Simulation summary

[DFT-r2SCAN] FePt2Ni (P4/mmm): D_calc = 15.48 g/cm3, average distance from each atom to its closest neighbor = 2.650 Å, a = 3.860 Å, c-axis lattice parameter = 3.632 Å, mean Fe-site bond distance (CN = 12) = 2.677 Å; vs experimental value: density = 15.39 g/cm³ (ferronickelplatinum, calculated from X-ray cell), a = 3.871, c = 3.635 Å (ferronickelplatinum)
[optB86b-vdW] PbBi (P4/nmm): D_calc = 10.83 g/cm3, Fermi-level density of states = 0.49 per eV per atom
[DFT-r2SCAN] PdSn4 (Ccce): D_calc = 7.992 g/cm3, average distance from each atom to its closest neighbor = 2.803 Å, a = 6.462 Å, b lattice parameter = 11.60 Å, c-axis lattice parameter = 6.443 Å, mean Pd-site bond distance (CN = 8) = 2.805 Å; vs experimental value: a = 6.441 Å (298 K, Bond X-ray diffractometry, on the paper's own axes)
[DFT-r2SCAN] rock salt niobium monocarbide (Fm-3m), without spin polarization: D_calc = 7.74 g/cm3, cohesive energy (E_coh) = 7.66 eV per atom, Fermi-level density of states = 0.35 per eV per atom; vs experimental value: NbC (NaCl type, Fm-3m): cohesive energy = 8.16 eV per atom; NbC (face-centred cubic, Fm-3m): density = 7.82 g/cm³
[r2SCAN+rVV10] amorphous In0.87Sn0.13O1.57 (remark: a learned potential made the glass): material density = 6.825 g/cm3, elastic modulus = 110.724 GPa, mean coordination of the cations = 5.705, average nearest-neighbor bond length = 2.155 Å, formation energy E_f = -1.777 eV per atom
[rev-vdW-DF2] InO(NO3) (P-1): D_calc = 4.02 g/cm3, decomposition energy (negative if stable) = 28 meV per atom
[a learned potential] amorphous Ge16Se84: mass density ρm = 4.020 g/cm3, atomic number density = 31.053 atoms/nm³, mean coordination number ⟨r⟩ = 2.322
[DFT-r2SCAN] δ-Ni3Sb: D_calc = 9.87 g/cm3, decomposition energy (negative if stable) = 27 meV per atom, cohesive energy (E_coh) = 4.23 eV per atom, Fermi-level density of states = 0.70 per eV per atom
[r2SCAN+U] alpha-iron(III) oxide: D_calc = 5.23 g/cm3, decomposition energy (negative if stable) = -110 meV per atom; vs experimental value: density = 5.2 g/cm³ (hematite, 298 K)
[DFT-r2SCAN] MnFe5Ge3 (P-31m): D_calc = 8.10 g/cm3
[DFT-r2SCAN] Sc3InGa2 (P4/mmm): D_calc = 5.44 g/cm3
[DFT-r2SCAN] Sc2Ge5 (Pmmn): D_calc = 5.84 g/cm3, decomposition energy (negative if stable) = 45 meV per atom, cohesive energy (E_coh) = 4.39 eV per atom, Fermi-level density of states = 0.36 per eV per atom
[DFT-r2SCAN] NaSr4Sc2B8O18ICl2 (P42nm): D_calc = 3.55 g/cm3, cohesive energy (E_coh) = 6.24 eV per atom
[DFT-r2SCAN] CrNiC (Pnma), no spin: D_calc = 7.40 g/cm3, cohesive energy (E_coh) = 5.11 eV per atom, Fermi-level density of states = 0.796 per eV per atom
[DFT-r2SCAN] NaCaTiTaO6 (Pc): D_calc = 5.64 g/cm3, cohesive energy (E_coh) = 6.45 eV per atom
[DFT-r2SCAN] Sc4CoBi (C2/c): D_calc = 5.49 g/cm3
[r2SCAN+rVV10] amorphous SiLaOxNy (Si:La = 65:35, O:N = 57:43) (remark: a learned potential made the glass): material density = 4.34 g/cm3
[DFT-r2SCAN] Ti8O2N3 (C2/m) (remark: elastically unstable): D_calc = 5.10 g/cm3
[r2SCAN+rVV10] amorphous Ta60Nb33Zr7 oxide (remark: a learned potential made the glass): material density = 6.17 g/cm3
[DFT-r2SCAN] SrSc2In3 (P4/mmm): D_calc = 5.643 g/cm3, average distance from each atom to its closest neighbor = 3.157 Å, a = 3.686 Å, c-axis lattice parameter = 11.31 Å, mean Sr-site bond distance (CN = 14) = 3.609 Å
[r2SCAN+rVV10] amorphous Al70Ta21La9 oxide (remark: a learned potential made the glass): material density = 4.998 g/cm3, elastic modulus = 141.122 GPa, mean coordination of the cations = 5.168, average nearest-neighbor bond length = 1.950 Å, formation energy E_f = -3.245 eV per atom
[DFT-r2SCAN] AgCrP2S6 (R3): D_calc = 3.30 g/cm3, decomposition energy (negative if stable) = 30 meV per atom, cohesive energy (E_coh) = 3.55 eV per atom
[r2SCAN+rVV10] amorphous Al0.53P0.26Na0.21O1.55 (remark: a learned potential made the glass): material density = 2.661 g/cm3, elastic modulus = 73.225 GPa, mean coordination of the cations = 4.539, average nearest-neighbor bond length = 1.902 Å, formation energy E_f = -2.868 eV per atom
[DFT-r2SCAN] Ti3Ir8Ga (P4/mmm): D_calc = 16.99 g/cm3, decomposition energy (negative if stable) = 7 meV per atom, cohesive energy (E_coh) = 6.96 eV per atom, Fermi-level density of states = 0.34 per eV per atom